Calculated properties

tetragonal KTeF5 (#129) by DFT (r2SCAN) => cell volume per atom 16.4 Å3/atom; vs measured: KTeF5 (Pbcm): volume 17.39 Å³/atom (diffraction)
alpha-RbAlF4 (#127) by hybrid DFT (HSE06) => cell volume per atom 14.1 Å3/atom; vs measured: volume 13.75 Å³/atom (diffraction)
HgHfF6 (R-3) by r2SCAN+rVV10 => cell volume per atom 15.1 Å3/atom
orthorhombic ThSe (#63) by DFT (r2SCAN) => cell volume per atom 25.3 Å3/atom; vs measured: ThSe (Fm-3m): volume 25.35 Å³/atom (diffraction)
orthorhombic Cr5ReB3 (#46) by DFT (r2SCAN) => cell volume per atom 9.7 Å3/atom
tetragonal ThSbN (#129) by DFT (r2SCAN) => cell volume per atom 23.6 Å3/atom
CrB-type CaSi (#63) by PBE+D3 => cell volume per atom 23.1 Å3/atom; vs measured: volume 24.22 Å³/atom (diffraction)
rhombohedral Tl2InCrI6 (#148) by DFT (r2SCAN) => cell volume per atom 40.8 Å3/atom
tetragonal NbRh2Al (#123) by DFT (LDA) => cell volume per atom 14.0 Å3/atom
zinc-blende GaP (F-43m) by DFT-PBE => cell volume per atom 20.9 Å3/atom; vs measured: volume 20.24 Å³/atom (diffraction)
rhombohedral Zr3O (#155) by r2SCAN+rVV10 => cell volume per atom 17.8 Å3/atom; vs measured: Zr3O (R-3c): volume 17.83 Å³/atom (diffraction)
PbTiSe3 (P4mm) by PET-OMAD-S (machine-learned potential) => cell volume per atom 26.2 Å3/atom
rhombohedral TeSe3 (#167) by DFT (r2SCAN) => cell volume per atom 25.1 Å3/atom
hexagonal Y2Zn3Bi4 (#194) by DFT (r2SCAN) => cell volume per atom 29.1 Å3/atom
NbW (Cmme) by vdW-DF => cell volume per atom 17.5 Å3/atom
rhombohedral Li4CoO2F3 (#166) by r2SCAN+rVV10 => cell volume per atom 7.8 Å3/atom
cubic CdHfF6 (#225) by hybrid DFT (HSE06) => cell volume per atom 19.0 Å3/atom
fluorite-type CoSi2 (#225), +1.5% uniaxial strain along [001] by DFT (r2SCAN) => cell volume per atom 12.6 Å3/atom; vs measured: unstrained CoSi2 (Fm-3m): volume 12.87 Å³/atom (diffraction)
hexagonal NaSrAs (#189) by PET-MAD-S 1.6 (machine-learned potential) => cell volume per atom 27.0 Å3/atom; vs measured: volume 27.04 Å³/atom (diffraction)
hexagonal TaC2 (#191) by SCAN => cell volume per atom 9.1 Å3/atom
MoNiP (P-62m) by DFT (r2SCAN) => cell volume per atom 12.1 Å3/atom; vs measured: volume 12.24 Å³/atom (diffraction)
tetragonal KNaCdTe2 (#119) by DFT (r2SCAN) => cell volume per atom 34.0 Å3/atom
monoclinic Na2MnSnS4 (#10) by DFT-PBE => cell volume per atom 20.6 Å3/atom
tetragonal NaYSi2O4(OH)4 (#82) by r2SCAN+rVV10 => cell volume per atom 9.2 Å3/atom
orthorhombic Lu2AsO2 (#72) by DFT (r2SCAN) => cell volume per atom 17.6 Å3/atom
MnP-type PtGe (Pnma) by DFT-PBEsol => cell volume per atom 16.2 Å3/atom; vs measured: volume 16.08 Å³/atom (diffraction)
rhombohedral CsLi2Tl2Sn2 (#166) by DFT (r2SCAN) => cell volume per atom 30.8 Å3/atom
monoclinic CsAsSO6 (#11) by r2SCAN+rVV10 => cell volume per atom 15.3 Å3/atom
tetragonal CeIr4Be4 (#137) by DFT (r2SCAN) => cell volume per atom 13.2 Å3/atom
tetragonal Th2FeAl4Ge2 (#139) by DFT (r2SCAN) => cell volume per atom 19.9 Å3/atom
tetragonal TaSi2C3 (#119) by PET-OMAD-S (machine-learned potential) => cell volume per atom 11.6 Å3/atom
trigonal Cs2ThCl6 (#164) by r2SCAN+rVV10 => cell volume per atom 32.7 Å3/atom; vs measured: volume 33.68 Å³/atom (diffraction)